At the r2SCAN+rVV10 level, Cs₂HgO₂ (space group I4/mmm, No. 139) shows a net magnetic moment of 0.00 μB/atom. According to r2SCAN, Mg₂NbN₃ (space group C2/m, No. 12) has a density of 4.88 g/cm³, an energy above competing phases of 18 meV/atom and a cohesive energy of 5.26 eV/atom. At the HSE (33% exact exchange) defect and phase energies in mass action level, GaP with 10% GaAs, doped with 10^19.6 cm⁻³ Be and 10^19.5 cm⁻³ Te, grown at 1000 °C with anion share 0.45 shows a log10 of the solubility per cm³ of 19.91 and a supersaturation of -0.214 eV. According to r2SCANh, Li₂SiO₃ (space group Cmc2₁, No. 36) has a net magnetic moment of 0.00 μB/atom. At the HSE06 level, Ba₂H₃NO₆ (space group P6̄2m, No. 189) (on the lattice of Sr2H3NO6) shows a calculated smallest direct gap of 3.724 eV. At the PBEsol level, TiTaCN (space group P4/mmm) shows a phonon-limited resistivity at 300 K of 17.5 μΩ cm. According to HSE06, SrBiO₂Cl (space group Cmcm, No. 63) has a volume of 20.2 Å³/atom. At the r2SCAN level, monoclinic Cu₂SiS₃ shows a formation energy of -0.55 eV/atom. According to r2SCAN, Zn₂GaO₂(BO₃) (space group Pbam, No. 55) has a density of 5.64 g/cm³, an energy above competing phases of 35 meV/atom and a cohesive energy of 4.94 eV/atom. At the r2SCAN+rVV10 level, KNaBi₂ (space group P4/mmm, No. 123) shows a width of the hyperbolic range of photon energy of 2.38 eV, a chroma C* of 3, a lightness L* of 88, a redness a* of -2, a yellowness b* of 3 and a least plasma energy over polarisations of 2.34 eV. According to r2SCAN, NaGaTi2O2 (space group P-6m2) has a volume of 12.5 Å³/atom. According to PBEsol, antifluorite Li₂S (+3% shear strain between [110] and [001]) has a lowest optical phonon at the zone centre (negative if imaginary) of 318.8 cm⁻¹. At the PBEsol level, BaSrTi₂O₆ (space group Amm2, No. 38) (+3.6% shear strain between [010] and [001]) shows a calculated smallest direct gap of 2.373 eV. Experimentally, BaSrTi2O6 (alloy, Pm-3m) has a smallest direct gap of 3.96 eV (film, optical transmittance). At the PET-OMAD-S (machine-learned potential) level, defect chalcopyrite CdGa₂S₄ (space group I4̄, No. 82) shows a formation energy of -0.71 eV/atom. At the HSE06 level, CuB₄AsS₃ (space group Pm, No. 6) shows a calculated band gap of 1.44 eV. According to PBEsol, Sc₃YN (space group Pm3̄m, No. 221) (remark: doubtful) has a phonon-limited resistivity at 300 K of 101.5 μΩ cm.